Simulation summary

With PBEsol+DMFT, we obtain for VFe (Pm-3m, cubic) an electronic heat capacity coefficient γ of 25.06 mJ/(mol K²).

With PBEsol+DMFT, we obtain for ZrTi2TaN (P4/mmm, tetragonal) an electronic heat capacity coefficient γ of 8.835 mJ/(mol K²).

With r2SCAN meta-GGA, we obtain for CdZr4(PO4)6 (R-3, rhombohedral) a vibrational entropy (50 K) of 52 J/(mol K), a vibrational entropy (100 K) of 172 J/(mol K), a vibrational entropy (200 K) of 413 J/(mol K), a vibrational entropy (298 K) of 616 J/(mol K), a vibrational entropy (600 K) of 1085 J/(mol K) and a vibrational entropy (1000 K) of 1491 J/(mol K).

Calculations on NaLuPd6O8 (Pm-3, cubic) with r2SCAN meta-GGA yield an energy above hull of 0.0 meV/atom, a cohesive energy of 4.55 eV/atom, a states at Fermi level of 0.14 per eV per atom, an unenhanced Sommerfeld coefficient of 5.4 mJ/(mol K²) and a density of 8.46 g/cm³.

Calculations on Sr9Ge3N2 (P-3m1, trigonal) with r2SCAN meta-GGA yield an energy above hull of 33 meV/atom, a cohesive energy of 3.31 eV/atom, a states at Fermi level of 0.47 per eV per atom, an unenhanced Sommerfeld coefficient of 15.4 mJ/(mol K²) and a density of 4.19 g/cm³.

With PET-OMAD-S (machine-learned potential), we obtain for CaCrO4 (I41/amd) a mean linear thermal expansion coefficient at 300 K of 8.864 10⁻⁶/K, a thermal expansion coefficient across the c axis at 300 K of 4.975 10⁻⁶/K, a thermal expansion coefficient along the c axis at 300 K of 16.64 10⁻⁶/K, a mean Grüneisen parameter at 300 K of 0.862, a heat capacity at constant pressure at 300 K of 111.54 J/(mol K) and an entropy at 298.15 K of 122.58 J/(mol K). In experiments on CaCrO4 (I41/amd), the linear thermal expansion coefficient is 20.6 10⁻⁶/K (powder, along c, 298 to 848 K, variable-temperature X-ray diffraction) and the standard entropy is 134 J/(mol K) (single crystal, 298 K).

With r2SCAN meta-GGA, we obtain for YMgAu4Zn2 (R-3m, rhombohedral) an energy above hull of 39 meV/atom, a cohesive energy of 3.36 eV/atom, a states at Fermi level of 0.37 per eV per atom, an unenhanced Sommerfeld coefficient of 6.88 mJ/(mol K²), a density of 11.69 g/cm³ and a formation energy with spin-orbit coupling of -0.558 eV/atom.

Calculations on Y6NiIr (Pmc21, orthorhombic) with r2SCAN meta-GGA yield an energy above hull of 8 meV/atom, a cohesive energy of 4.96 eV/atom, a states at Fermi level of 1.01 per eV per atom, an unenhanced Sommerfeld coefficient of 18.96 mJ/(mol K²), a density of 6.03 g/cm³ and a formation energy with spin-orbit coupling of -0.390 eV/atom.

Calculations on Eu4As2O (I4/mmm, tetragonal) with r²SCAN+rVV10 yield an isochoric heat capacity (50 K) of 88.9 J/(mol K), an isochoric heat capacity (100 K) of 134.4 J/(mol K), an isochoric heat capacity (200 K) of 159.6 J/(mol K), an isochoric heat capacity (298 K) of 166.6 J/(mol K), an isochoric heat capacity (600 K) of 172.2 J/(mol K) and an isochoric heat capacity (1000 K) of 173.6 J/(mol K).

Calculations on Mn (P4132, cubic) with r2SCAN meta-GGA yield a vibrational entropy (50 K) of 1.8 J/(mol K), a vibrational entropy (100 K) of 8.4 J/(mol K), a vibrational entropy (200 K) of 21.1 J/(mol K), a vibrational entropy (298 K) of 30.1 J/(mol K), a vibrational entropy (600 K) of 46.9 J/(mol K) and a vibrational entropy (1000 K) of 59.5 J/(mol K). When it is measured, the standard entropy is 34.91 J/(mol K) (298.15 K, integration of critically evaluated low-temperature calorimetric data).

Calculations on Zr5Rh (Cmmm, orthorhombic) with r2SCAN meta-GGA yield an energy above hull of 48 meV/atom, a cohesive energy of 5.90 eV/atom, a states at Fermi level of 1.20 per eV per atom, an unenhanced Sommerfeld coefficient of 16.98 mJ/(mol K²) and a density of 7.28 g/cm³.

Calculations on CdSO4 (Cmcm, orthorhombic) with r2SCAN meta-GGA yield an isochoric heat capacity (50 K) of 25.8 J/(mol K), an isochoric heat capacity (100 K) of 52.2 J/(mol K), an isochoric heat capacity (200 K) of 81.0 J/(mol K), an isochoric heat capacity (298 K) of 100.2 J/(mol K), an isochoric heat capacity (600 K) of 129.0 J/(mol K) and an isochoric heat capacity (1000 K) of 141.0 J/(mol K). Experiment gives CdSO4 (Pmn21) a heat capacity of 99.6 J/(mol K) (298.15 K, calorimetry).